Computed values

We ran r²SCAN+rVV10 on monoclinic AuAsSe [P2₁/c] and found that its energy above the convex hull is 21 meV per atom, its atomisation energy per atom is 3.28 eV atom⁻¹, its mass per unit volume is 8.30 g/cm³ and its formation energy with SOC is -0.089 eV atom⁻¹. When PbZnO2 [Pmn21] is calculated with r²SCAN+rVV10, the average Bader charge of Pb is 1.23 e, the average Bader charge of Zn is 1.27 e and the average Bader charge of O is -1.25 e. When the (10-10) surface of Ta2Ni3Si [P63/mmc] is calculated with DFT (r2SCAN), the E_vac − EF is 4.45 eV. We ran DFT (r2SCAN) on cubic Rb₂AgGdF₆ [Fm-3m] and found that its effective density of states in the valence band at room temperature is 1.1e+21 per cm³, its E(VB) − E(VB−1) in the spin channel of the valence-band maximum is 0.00 eV and its absolute VBM↑–VBM↓ separation is 0.05 eV. We ran TPSSh on tetragonal Na₂Mg₂PSb [P4mm] and found that its calculated lowest direct bandgap is 1.513 eV. We ran DFT (r2SCAN) on γ′-Fe₃PdN and found that its heat of formation is -0.15 eV atom⁻¹. When orthorhombic RbCuO₂ [Cmcm] is calculated with AMSET without the carriers' screening of phonons (r²SCAN's bands fitted to HSE06's, with spin-orbit coupling), the polar optical phonon (POP) fraction of intrinsic electron scattering at 900 K is 97 %, the AMSET n-type PF_best/PF_worst at 900 K and the optimal doping for the best axis is 121.2, the AMSET-calculated best-axis power factor (PF) at 900 K, maximized over electron concentration is 14.6 μW/(cm K²), the n-type electrical conductivity from AMSET at a carrier density of 10¹⁹ cm⁻³ and T = 900 K is 1 S/cm and the electron mobility at n = 10¹⁹ cm⁻³ and 900 K (AMSET) is 1 cm² V⁻¹ s⁻¹. When tetragonal CaScBi [I4/mmm] is calculated with r²SCAN+rVV10, the maximum ρλ over the transport axes is 116 ×10⁻¹⁶ Ω m² and the spin polarisation of the current is 46 %. We ran r²SCAN+U on tetragonal CrHfTiO₆ [P4₂nm] and found that its total magnetic moment per atom is 0.22 μB per atom. When a PtGe₂ contact on ZnO (000-1) is calculated with DFT (r2SCAN), the specific interfacial energy is 1.05 J m⁻². When orthorhombic PaTl₃Po₄ [Cmmm] is calculated with r²SCAN+rVV10, the mean atoms-in-molecules (AIM) basin volume for Pa is 24.4 Å^3, the mean atoms-in-molecules (AIM) basin volume for Tl is 33.1 Å^3 and the mean atoms-in-molecules (AIM) basin volume for Po is 44.7 Å^3. We ran DFT (r2SCAN) on monoclinic In₄Ga₃Sn₂ [C2/c] and found that its DOS(EF) is 0.39 per eV per atom. When ZnGa2GeN4 [Pmm2] is calculated with PBE0, the calculated VBM–CBM gap is 2.45 eV. Experiment gives ZnGa2GeN4 (alloy, P63mc) a band gap of 3.02 eV. When hexagonal TaCo₃B₂ [P6₃/mmc] is calculated with DFT (r2SCAN) (remark: the magnetic order is undecided), the total magnetic moment per atom is 0.10 μB per atom. When rhombohedral MgHfN₂ [R-3m] is calculated with DFT (r2SCAN), the energy above the convex hull is 13 meV per atom, the atomisation energy per atom is 6.08 eV atom⁻¹, the mass per unit volume is 8.54 g/cm³ and the formation energy with SOC is -1.665 eV atom⁻¹. When Ta5Os [P4/mmm] is calculated with r²SCAN-L, the volume is 17.4 Å³/atom.